Q: What does DFT-HSE06 give for hole-type charge carriers in DyAuGe (P6_3mc)?
A: The Seebeck coefficient (1e+18 cm⁻³ doping, 600 K) is -26 μV K⁻¹, the Seebeck coefficient (1e+19 cm⁻³ doping, 600 K) is -25 μV K⁻¹ and the Seebeck coefficient (1e+20 cm⁻³ doping, 600 K) is -9 μV K⁻¹.

Task: estimate the r2SCAN+rVV10 result for C8H20Br2CoO6 (P-1).
Answer: magnetic moment on the cobalt atom 2.55 μB and magnetic moment on the bromine atom 0.04 μB

Q: What does DFT-r2SCAN give for TiGeO4 (Cmcm)?
A: The ρ is 4.39 g/cc, the ΔE vs. competing phases is 144 meV per atom and the cohesive energy (E_coh) is 5.72 eV atom⁻¹.

Task: estimate the PET-OMat-S+D3(BJ) (machine-learned potential) result for CsScS2 (P-3m1).
Answer: V/N 25.4 Å³ per atom

Task: estimate the DFT-r2SCAN result for the (100) surface of NaCuSiS3 (Cc).
Answer: surface energy γ 0.20 J/m²

Task: estimate the AM05 result for MnRhPtAu (Pmmm).
Answer: N(E) within ~0.4 eV of E_F 0.999 states/eV per atom and maximum site-projected spin moment 3.690 μB

Q: What does DFT-r2SCAN give for ScNi3P2 (C2/m)?
A: The bare plasma frequency ω_pl is 2.37 eV, the rms Fermi velocity ⟨v_F²⟩^(1/2) is 2.36 ×10⁵ m/s, the ρ_0λ product is 22.0 ×10⁻¹⁶ Ω m², the plasma frequency along the direction where it is lowest is 1.83 eV, the largest intraband plasma frequency is 2.88 eV and the product of resistivity and electron mean free path along the most favourable axis is 16.6 ×10⁻¹⁶ Ω m².

Task: estimate the DFT-r2SCAN result for SrBe2F6 (C2/c).
Answer: shortest Be–F bond length 1.51 Å and shortest Sr–F bond length 2.44 Å

Q: What does DFT-r2SCAN give for Y4Rh3Zn (Pmmm)?
A: The abs. cross section per particle volume (small sphere in water, 400–700 nm) is 24 μm²/μm³ and the abs. cross section per particle volume (small sphere in water, 700–1350 nm) is 5.6 μm²/μm³.

Q: What does rVV10 give for C48H20Cl4 (P-1)?
A: The V/N is 10.3 Å³ per atom.
In experiments on it, the volume is 10.75 Å³/atom (200 K, diffraction).

Q: What does r2SCAN+rVV10 give for AgMg2AlSe4 (I-42m)?
A: The incompressibility is 55 GPa.

Q: What does r2SCAN with HSE06 band edges give for the Ti2AlC–InAs(110) interface (remark: this method failed a lab check: a barrier's change between two contacts on one III–V crystal; this method failed a lab check: a barrier's change between two nitrides or other such compounds on Si or Ge)?
A: The electron Schottky barrier is -0.754 eV and the hole Schottky barrier is 1.00 eV.

Task: estimate the r2SCAN+rVV10 result for hexagonal Tm(0001) grown on cubic Cs2GeF6(111) (remark: this method failed a lab check: work of separation).
Answer: work of separation 0.199 J/m²

Task: estimate the r2SCAN + SOC result for Sc3Zr3FeTe2 (P-62m).
Answer: orbital contribution to the Zr magnetic moment with spins oriented along the c axis -0.001 μB, Sc orbital moment for magnetization along the a axis -0.002 μB and Zr orbital moment for magnetization along the a axis -0.002 μB

Q: What does PET-OMat-S (machine-learned potential) give for ScPtCuSn (F-43m)?
A: The min. optical phonon freq. at Γ (imag. as negative) is 72.40 cm⁻¹.

Q: What does DFT-HSE06 give for interstitial Cu in Hf12.5Al25O62.5 glass (remark: this method failed its lab check; a learned potential made the glass)?
A: The standard deviation of the (+2/+1) charge transition level above the VBM across sites is 0.43 eV and the standard deviation of the (+1/-1) charge transition level above the VBM across sites is 0.20 eV.

Q: What does r2SCAN+rVV10 give for a neutral Sb vacancy in InSbS (C2/m) (Sb-rich)?
A: The formation energy before relaxation is 2.30 eV and the net moment change is 1 μB.

Q: What does HSE06+D3 give for Y2Br4ICl (Cm) (remark: without LO-TO splitting)?
A: The highest-frequency Γ mode without LO–TO splitting is 248 cm⁻¹.

Q: What does SCAN0 give for Pb2Zn4S5Se (R3m) (cell parameters taken from Hg2Zn4S5Se)?
A: The computed band-gap energy is 2.27 eV.

Task: estimate the HSE06 + SOC result for holes in Y2MgPdO6 (P21/c).
Answer: Seebeck coefficient (1e+18 cm⁻³ doping, 900 K) 819 μV K⁻¹, Seebeck coefficient (1e+19 cm⁻³ doping, 900 K) 620 μV K⁻¹, Seebeck coefficient (1e+20 cm⁻³ doping, 900 K) 423 μV K⁻¹ and Seebeck coefficient (1e+21 cm⁻³ doping, 900 K) 228 μV K⁻¹

Q: What does r2SCAN+rVV10 give for Na3LiU3Se8 (R-3m)?
A: The cohesive energy (E_coh) is 4.46 eV atom⁻¹, the ρ is 5.93 g/cc and the heat of formation with spin-orbit effects included is -1.481 eV atom⁻¹.

Task: estimate the DFT-r2SCAN result for Sr4HfZr3O12 (P-1) (absolute temperature 600 K).
Answer: median free path ℓ of the phonons that carry heat 12 nm, median group velocity of heat-carrying phonons 3.1 km/s and thermal-conductivity-weighted median phonon lifetime 3.4 ps

Q: What does DFT-r2SCAN give for BaSrNF (R3m)?
A: The V/N is 20.7 Å³ per atom.

Q: What does r2SCAN shifted to the HSE06 gap + SOC give for Fr2AgBiCl6 (Fm-3m)?
A: The coefficient of direct absorption for 589 nm light is 0.00 per μm and the η_max of an ideal 0.5 μm thick solar cell (direct transitions only) is 5.0 %.

Q: What does HSE06 + SOC give for Ga2Se5 (C2/m)?
A: The σ/τ (undoped, 900 K) is 0.00014 ×10¹⁸ per Ω m s.

Task: estimate the DFT-r2SCAN result for Ti3Rh2Zn (P4/mmm).
Answer: reflectance at a wavelength of 450 nm 41 %, reflectance at a wavelength of 550 nm 45 %, reflectance at a wavelength of 633 nm 55 % and reflectance at a wavelength of 650 nm 56 %

Q: What does DFT-r2SCAN give for FeRu6Ga5 (Cmmm)?
A: The resistivity–mean free path product along the worst axis is 14.7 ×10⁻¹⁶ Ω m².

Q: What does DFT-r2SCAN give for YbNiGa2 (Cmcm)?
A: The 5d-projected local density of states at the Fermi level per eV per ytterbium atom is 0.48, the 4f-projected local density of states at the Fermi level per eV per ytterbium atom is 1.76, the 3d-projected local density of states at the Fermi level per eV per nickel atom is 0.41, the 4s-projected local density of states at the Fermi level per eV per gallium atom is 0.041 and the 4p-projected local density of states at the Fermi level per eV per gallium atom is 0.39.

Task: estimate the r2SCAN with HSE06 band edges result for a Mg substitutional on In in InNbO4 (indium niobate) (C2/m) (in the growth environment that most promotes this defect).
Answer: ΔE_f(q = +1) with the Fermi energy at the VBM 1.29 eV, ΔE_f(q = 0) with the Fermi energy at the VBM 2.20 eV and ΔE_f(q = -1) with the Fermi energy at the VBM 3.00 eV

Task: estimate the DFT-r2SCAN result for Ti4Mo2C3P3 (C2/c).
Answer: mean Bader effective charge Q_B of Ti 1.62 e, mean Bader effective charge Q_B of Mo 1.19 e, mean Bader effective charge Q_B of C -1.77 e and mean Bader effective charge Q_B of P -1.19 e

Q: What does DFT-r2SCAN give for olivine-type calcium orthogermanate?
A: The percent change in lattice parameter a per 1% change in volume is 0.46, the percentage b-axis strain at 1% volumetric strain is 0.32 and the Δc/c (%) per 1% ΔV/V is 0.21.

Q: What does DFT-r2SCAN give for Ti3SnO8 (P2)?
A: The computed SOC-corrected minimum direct gap is 3.01 eV.